Simulation summary

Compound  Symmetry  Case  Method  Remark  Result  lab value
Zn₁₁Ce  I4₁/amd, No. 141  -  r2SCAN  -  largest sphere-integrated spin magnetic moment 1.00 μB  -
NpIn₃Cl₆  P2₁/c, No. 14  -  r2SCAN+U  -  volume magnetization μ0M 0.14 T  -
PtPd₄Co  C2/m, No. 12  -  r2SCAN  -  average volume per atom 14.6 A^3/atom  -
AlSb  F4̄3m, No. 216  -  r2SCAN+rVV10  -  mean on-site interatomic force constant (IFC) for Al 133 N/m; mean on-site interatomic force constant (IFC) for Sb 148 N/m  -
β-Mo₂SmRbO₈  -  missing Sm atom  r2SCAN with HSE06 band edges  further charges may be stable  ZPL (e⁻ capture at q = -2) 2.61 eV; average vibrational quantum for electron capture by a centre of charge -2 65 meV  -
SmPr₂Rb₃O₆  C2/m, No. 12  -  r2SCAN  -  energy separation between the two highest valence bands 0.00 eV  -
Zr4FeN2  Cmcm  -  r2SCAN  -  ρλ along the worst axis 112 ×10⁻¹⁶ Ω m²  -
Ge₄TeSe₃  R3m, No. 160  interstitial H atom, in the growth regime where the defect forms most readily  r2SCAN+rVV10 with HSE06 band edges  further charges may be stable  energy of formation for net charge +1 with the electron chemical potential at the VBM 1.48 eV; energy of formation for net charge -1 with the electron chemical potential at the VBM 1.66 eV  -
film of ZrW₂(110) on Cu₂GeS₃(010)  -  -  r2SCAN+rVV10  this method failed a lab check: work of separation  interface separation energy 3.52 J/m^2  -
C₁₀H₁₂FNO₃  P2₁, No. 4  -  HSE06  -  calculated bandgap energy 5.01 eV  -
HfS₂  R3̄m, No. 166  -  r2SCAN + spin-orbit coupling  The undoped crystal's own electrons and holes change the coefficient by 10 μV/K or more up to 10¹⁸ per cm³ at 900 K, and the second set's often at heavier doping and lower temperature too. Those values hang on the gap, and on giving electrons and holes the same relaxation time. r2SCAN usually makes a gap too narrow. HSE06 gives these bands a gap of 1.75 eV  intrinsic conductivity normalised by the relaxation time τ at 600 K 7.8e-05 ×10¹⁸ per Ω m s; intrinsic conductivity normalised by the relaxation time τ at 900 K 0.0082 ×10¹⁸ per Ω m s  -
Ag2IrWO6  P-1  -  r2SCAN  -  volumetric mass density 8.01 g cm⁻³; formation energy ΔEcp relative to the most competing phases 71 meV/atom; energy of cohesion 4.99 eV atom⁻¹; N(EF) 0.16 per eV per atom  -
Sr5Ca3N4Se  Cm  -  PBEsol+D3(BJ)  doubtful: it includes the strain energy of another functional's geometry  E_form -0.95 eV atom⁻¹  -
Mg₃Sb₂  P3̄m1, No. 164  temperature: 900, bands: hse06, carriers: holes, doping: 19  AMSET without the carriers' screening of phonons (r2SCAN's bands fitted to HSE06's, with spin-orbit coupling)  -  p-type Seebeck coefficient S (10¹⁹ cm⁻³, 900 K, AMSET) 204 uV/K; (S²σ)_max for hole doping (AMSET, T = 900 K) 7.7 μW/(cm K²); doping-optimised p-type AMSET power factor along the most favourable axis at 900 K 10.3 μW/(cm K²); p-type power factor anisotropy at 900 K (AMSET, best-axis peak over worst-axis value at the same doping) 2.4; peak p-type ZT at 900 K with an assumed lattice thermal conductivity 0.42  -
NaUO2(CO3)  Pmn21  -  r2SCAN+U  -  energy above the convex hull 34 meV/atom; volumetric mass density 5.09 g cm⁻³  -
trigonal GeSb₄Te₇  -  -  HSE06 + spin-orbit coupling  -  intrinsic carrier conc. (T = 300 K) 1.1e+17 cm^-3; intrinsic carrier conc. (T = 600 K) 1.8e+18 cm^-3; intrinsic carrier conc. (T = 900 K) 9e+18 cm^-3  -
LiCsCN₂  P2/c, No. 13  Zn replacing Li, in the growth regime where the defect forms most readily  r2SCAN with HSE06 band edges  -  energy of formation for net charge +1 with the electron chemical potential at the VBM -1.00 eV; energy of formation for net charge -1 with the electron chemical potential at the VBM 5.50 eV  -
In₂Mg₃Se₆  C2/m, No. 12  -  r2SCAN  -  average volume per atom 23.4 A^3/atom  -
9R-ZnS  -  -  evGW@r2SCAN  -  calculated bandgap energy 4.09 eV  ZnS (sphalerite, F-43m): band gap = 3.7 eV (0 K)
NaLaSe₂O₆  P2₁/c, No. 14  -  r2SCAN  -  average Bader volume per Na atom 9.0 Å^3; average Bader volume per La atom 17.7 Å^3; average Bader volume per Se atom 15.3 Å^3; average Bader volume per O atom 15.0 Å^3  -
PbFCl-type YOCl  -  -  r2SCAN shifted to the HSE06 gap  -  n(0) 1.97; electronic part of the relative permittivity (εel) 3.86; optical constant n at 589 nm 2.00; long-wavelength birefringence 0.043; Δn at 589 nm 0.046; Abbe number 45  -
VH₂  I4/mmm, No. 139  -  r2SCAN  -  average volume per atom 6.6 A^3/atom  VH2 (Fm-3m): volume = 6.49 Å³/atom (diffraction)
MoW₃Te₄Se₄  P3m1, No. 156  -  r2SCAN+rVV10  -  ab-plane hole mass 0.55 m0  -
AlTa₄C₃ MAX phase  -  -  r2SCAN  -  unscreened Drude plasma frequency ħω_p 3.53 eV; minimum unscreened plasma energy over polarizations 3.00 eV; ħω of the lowest plasmon 22.97 eV; αs (opaque sample) 46 %; T_vis of a 10 nm film 14 %; spectral width of the hyperbolic regime 0.00 eV  -